Simulation summary

Q: What does HSE06 hybrid DFT give for orthorhombic TlHg3Sb2Br3 (Pbcm)?
A: The computed least direct gap is 1.68 eV, the computed band gap with spin-orbit coupling is 1.59 eV and the computed least direct gap with spin-orbit coupling is 1.72 eV.

Q: What does r²SCAN+rVV10 give for rhombohedral CaZnTeS (R3m)?
A: The bulk modulus is 45 GPa.

Task: estimate the r²SCAN+rVV10 result for hexagonal K3As2Br9 (P6_3/m) (remark: has imaginary modes).
Answer: most imaginary phonon frequency -16 cm-1, highest phonon frequency 248 cm-1 and highest longitudinal phonon frequency at gamma 247 cm-1

Q: What does r2SCAN meta-GGA give for rhombohedral La3Rh2Pt7 (R-3m)?
A: The computed band gap is 0.00 eV.

Task: estimate the r2SCAN meta-GGA result for monoclinic Ag2SiF6 (silver hexafluorosilicate) (C2/m).
Answer: static dielectric constant 6.6

Task: estimate the r²SCAN+rVV10 result for trigonal Na2LiSi2B6 (P-3m1).
Answer: formation energy -0.14 eV per atom

Q: What does DFT (PBEsol) give for rhombohedral ZnZr2N (R3m)?
A: The density of states within about 0.2 eV of the Fermi level is 0.652 states/eV per atom, the mean Fermi velocity is 3.034 10⁵ m/s, the shear modulus (Hill average) is 64.12 GPa, the Young's modulus (Hill average) is 165.9 GPa, the elastic constant C11 is 239.5 GPa and the elastic constant C12 is 93.22 GPa.

Task: estimate the r²SCAN+SOC result for monoclinic ThTlTe2Br(100) surface (P2_1/m) (film 9.1 angstroms in thickness).
Answer: surface energy 0.07 J/m²

Q: What does r²SCAN shifted to the HSE06 gap give for LiAgNp2O2Te2 (P-4m2)?
A: The refractive index at 589 nm (across c) is 2.95 and the refractive index at 589 nm (along c) is 2.96.

Task: estimate the r2SCAN meta-GGA result for hexagonal La10Sn3As3 (P-62m).
Answer: log moment slope with log volume 7.46 and hydrostatic bulk modulus 54.3 GPa

Task: estimate the r2SCAN meta-GGA result for orthorhombic TiCu3Al8 (C222) (external pressure of 6 GPa).
Answer: longest distance from Ti to its first shell of neighbours 2.594 Å and change in volume -5.395 %

Task: estimate the SCAN0 result for trigonal MgCd3S3Se (P3m1) (under biaxial strain of -1.2% in the (0001) plane).
Answer: computed smallest direct gap 2.854 eV

Task: estimate the r2SCAN meta-GGA result for Ba4ErRu3O12 (Cm).
Answer: volume 14.4 Å³ per atom

Task: estimate the r2SCAN meta-GGA result for MoAl (Fd-3m).
Answer: states at the Fermi level per eV per atom of its element (Mo 4d) 0.34 and states at the Fermi level per eV per atom of its element (Al 3p) 0.093

Q: What does r2SCAN meta-GGA give for the (001) surface of Ba2MgGa3Al4 (P-4m2) (ending in half a plane of Ba over Ga)?
A: The work function is 2.03 eV.

Q: What does r2SCAN meta-GGA give for NaBa4B3N6 (Im-3m)?
A: The lattice constant a is 7.909 Å, the density is 4.623 g/cm³ and the mean distance to the nearest neighbour is 1.872 Å.
Measurements on NaBa4B3N6 (Im-3m) find a = 7.917 Å (diffraction) and a density of 4.61 g/cm³ (cubic, calculated from X-ray cell).

Task: estimate the DFT (PBEsol) result for orthorhombic TlLiCu2Br4 (I222) (remark: without LO-TO splitting).
Answer: highest zone-center phonon 303 cm⁻¹

Task: estimate the r²SCAN+U result for hexagonal Na6MnO4(10-10) surface (P6_3mc) (Na termination above 2 Na).
Answer: filled surface states above valence top 0.25 eV, empty surface states below conduction bottom 0.47 eV and tensile surface stress averaged over directions 0.1 N/m

Q: What does HSE06 hybrid DFT give for vanadium at the Al position in monoclinic Ba2CaAl2P4 (C2/m)?
A: The transition level above valence band (+1/0) is 0.14 eV, the transition level below conduction band (+1/0) is 0.87 eV, the transition level above valence band (0/-1) is 0.99 eV and the transition level below conduction band (0/-1) is 0.02 eV.

Q: What does r²SCAN+rVV10 give for neutral Se(Pt) in trigonal SnPtSe4 (P-3m1) (24-atom host supercell, chemical potentials taken from the elemental phases) (remark: doubtful: it includes the strain energy of another functional's geometry)?
A: The formation energy is 2.12 eV.

Task: estimate the r²SCAN with HSE06 band edges result for Nb on W's site in scheelite-type BaWO4 (I41/a).
Answer: emission width at 300 K (electron capture at charge 0) 0.63 eV

Task: estimate the r²SCAN+rVV10 with HSE06 band edges result for Sb(Ag) in monoclinic Ag3SbSe2S2 (C2) (position 2a, x/a = 0, y/b = 0, z/c = 0) (remark: further charges may be stable; From another starting structure this defect rearranged the whole cell, so a lower form exists, its energies are upper limits, and its levels may be wrong).
Answer: transition level above valence band (+2/0) 0.44 eV and transition level below conduction band (+2/0) 0.64 eV

Q: What does r2SCAN meta-GGA give for Re3P4 (C2/m)?
A: The states at Fermi level with spin-orbit coupling is 0.37 per eV per atom.

Q: What does r2SCAN meta-GGA give for orthorhombic HfNiPd (Amm2)?
A: The permittivity at 633 nm (ε1) is 5.7 and the permittivity at 633 nm (ε2) is 19.